First-principles data

* Rb3Sr2UO6 (space group C2/m): r²SCAN+U vibrational free energy (50 K) 41 meV/atom, vibrational free energy (100 K) 38 meV/atom, vibrational free energy (200 K) 21 meV/atom, vibrational free energy (298 K) -5 meV/atom, vibrational free energy (600 K) -126 meV/atom, vibrational free energy (1000 K) -345 meV/atom
* CdCl6PbSr (space group P4_2nm): r²SCAN+rVV10 electrons per atom (filled shells, Pb 6s) 2.0, band centre from the valence band top (filled shells, Pb 6s) -5.63 eV, electrons per atom (filled shells, Pb 6p) 1.2, electrons per atom (filled shells, Cd 4d) 10, band centre from the valence band top (filled shells, Cd 4d) -6.84 eV, electrons per atom (filled shells, Cl 3p) 5.7
* VFe2Pt2 (space group C2/m): r²SCAN bulk modulus 194 GPa
* wittichenite BiCu3S3: PBE volume 19.8 Å³/atom; vs measured: volume 19.26 Å³/atom (diffraction)
* CaIr3Ni2 (space group P6/mmm): r²SCAN colour CIELAB (L*) 85, colour CIELAB (a*) 0.00, colour CIELAB (b*) -3, colour CIELAB (C*) 3
* BiK2S4Sb (space group P2/m): r²SCAN+rVV10 quadrupole coupling size (Sb) 15.6 MHz, highest NQR line (Sb) 4.63 MHz
* Cs2NaO4V (space group P2_1/m): Boltzmann equation in r²SCAN+rVV10 share of the lattice thermal conductivity that is tunnelling between modes at 300 K by the Boltzmann equation in r2SCAN 17.34 %, ratio of the best direction's lattice thermal conductivity to the worst's at 300 K by the Boltzmann equation in r2SCAN 1.24, lattice thermal conductivity in its worst direction at 300 K by the Boltzmann equation in r2SCAN 0.93 W/(m K), mean width of the phonons, as a share of their frequency, at 300 K by the Boltzmann equation in r2SCAN 4.97 %, mean lattice thermal conductivity in r2SCAN with dispersion forces at 300 K 1.05 W/(m K)
* C10H20O4 (space group P-1): r²SCAN+rVV10 electrons per atom (filled shells, C 2p) 2.9, band centre from the valence band top (filled shells, C 2p) -4.22 eV, electrons per atom (filled shells, H 1s) 0.7, band centre from the valence band top (filled shells, H 1s) -4.89 eV, electrons per atom (filled shells, O 2p) 4.6, band centre from the valence band top (filled shells, O 2p) -3.38 eV
* Ca6SnZn5 (space group Immm): r²SCAN energy of formation -0.33 eV/atom
* Ge2LiN4Zn (space group I-4): G0W0 from r²SCAN narrowing of the bands at the Fermi level by G0W0 from r2SCAN 2 %, occupied bandwidth by G0W0 from r2SCAN 9.14 eV, quasiparticle weight Z at the Fermi level by G0W0 from r2SCAN 0.53
* N6Zn (space group P2_1/c), ε = +1.5% along [010], all other strain components zero: DD-r²SCANH theoretical smallest direct gap 7.058 eV
* Cl5RbSn2 (space group I4/mcm): HSE06 electronic permittivity 3.82, refractive index 1.95, birefringence 0.240, reflectance below the gap 0.104, electronic polarisability 25.9 Å³ per formula unit
* BiPtS (space group P2_13): r²SCAN reflectance (450 nm) 44 %, reflectance (550 nm) 47 %, reflectance (633 nm) 48 %, reflectance (650 nm) 48 %
* O3PbTe (space group P4_1): r²SCAN (remark: signs depend on the cell's orientation) electrons' part of the Pockels coefficient (r33) 0.08 pm/V, electrons' part of the Pockels coefficient (r13) 0.15 pm/V, electrons' part of the Pockels coefficient (r51) 0.16 pm/V, electrons' part of the Pockels coefficient (r41) 0.00 pm/V
* AuO9V3 (space group C2/c): r²SCAN distance to the next valence band 0.05 eV
* AlGa2P2Sb (space group Cm): PBEsol (remark: doubtful: it relaxed to a cell whose proportions differ from the given one's by over 8%) volume 22.7 Å³/atom
* Bi6GeSe10 (space group R-3m): r²SCAN+rVV10 shear modulus 21.9 GPa, Young's modulus 54.6 GPa, Poisson ratio 0.24, density 7.33 g/cm³, hydrostatic bulk modulus 32.7 GPa, universal anisotropy index 1.5
* BaInRb2Sb2 (space group Pmc2_1): r²SCAN+rVV10 mean Bader basin volume (Rb) 31.8 Å³, mean Bader basin volume (Ba) 30.8 Å³, mean Bader basin volume (In) 33.1 Å³, mean Bader basin volume (Sb) 53.4 Å³
* HfCrCo4 (space group F-43m): r²SCAN theoretical band gap 0.00 eV
* cervantite (O2Sb): r²SCAN (remark: signs depend on the cell's orientation) piezoelectric stress coefficient (e15) -0.56 C/m², piezoelectric stress coefficient (e24) 0.21 C/m², piezoelectric stress coefficient (e31) 0.10 C/m², piezoelectric stress coefficient (e32) 0.31 C/m², piezoelectric stress coefficient (e33) 0.21 C/m²
* PtAsSe (space group P213): r²SCAN theoretical band gap 0.00 eV
* LiNbO3-type MgTiO3 (space group R3c), +2.25% uniaxial strain along [1-100]: PBEsol theoretical band gap 3.44 eV; vs measured: unstrained MgTiO3 (geikielite, R-3): band gap 3.7 eV
* AsAuO4 (space group C2/c), chlorine-for-oxygen substitution, at (0.02, 0.23, 0.07), Wyckoff 8f: r²SCAN with HSE06 band edges (remark: further charges may be stable) zero phonon line (hole capture at charge 0) 2.23 eV, relaxation energy (hole capture at charge 0) 0.82 eV, mean phonon energy (hole capture at charge 0) 60 meV, lower bound on the Huang Rhys factor (hole capture at charge 0) 13.7, classical barrier to nonradiative capture (hole capture at charge 0) 0.62 eV, emission peak if radiative (hole capture at charge 0) 1.42 eV
* B2H8Hg3Te2 (space group I2_13): r²SCAN+rVV10 volume 15.6 Å³/atom
* BaPd3Al5 (space group Cmcm): r²SCAN permittivity at 633 nm (ε1) -8.7, permittivity at 633 nm (ε2) 10
* alpha-B2O3, P3121 before optimization: BLYP (remark: doubtful: it includes the strain energy of another functional's geometry) energy of formation -2.47 eV/atom; vs measured: formation enthalpy -1272.8 kJ/mol, or -2.6383 eV/atom (hexagonal, 298 K)
* Al5Cu (space group Pmmm), in the AgAl5 lattice: r²SCAN mean distance to the nearest neighbour 2.776 Å, mean distance from the Cu site to its 12 nearest neighbours 2.805 Å
* C11H11N5O5 (space group P-1): r²SCAN+rVV10 shifted to the HSE06 gap refractive index at long wavelengths 1.83, electronic permittivity 3.34, refractive index at 589 nm 1.91, birefringence at long wavelengths 0.488, birefringence at 589 nm 0.545, onset of direct absorption at 1 per μm 2.29 eV
* InSn3Bi (space group P21/m): MS-PBEl density of states within about 0.2 eV of the Fermi level 0.509 states/eV per atom
* YOBr on arsenene: HSE06 with r²SCAN's spin-orbit shift theoretical lower sheet's gap 2.12 eV, theoretical upper sheet's gap 5.89 eV
* Br6CsIn2Y (space group R3): r²SCAN+rVV10 mean Bader basin volume (Cs) 40.1 Å³, mean Bader basin volume (Y) 15.1 Å³, mean Bader basin volume (In) 34.5 Å³, mean Bader basin volume (Br) 41.6 Å³
* FrO6TaTe (space group P312): r²SCAN shifted to the HSE06 gap onset of direct absorption at 1 per μm 4.65 eV, theoretical onset above band gap 0.93 eV, onset of direct absorption at 10 per μm 5.24 eV, direct absorption at 589 nm 0.00 per μm, efficiency of an ideal solar cell 0.5 μm thick by direct absorption 0.1 %